Calculated properties

Task: estimate the hybrid DFT (HSE06) result for defect stannite In₂ZnSe₄.
Answer: electronic permittivity 6.55, refractive index 2.56, birefringence 0.012, reflectance below the gap 0.192 and electronic polarisability 29.2 Å³ per formula unit
In the lab, In2ZnSe4 (I-4) shows an electronic permittivity of 6.84 (film, nanostructure, transmittance and reflectance).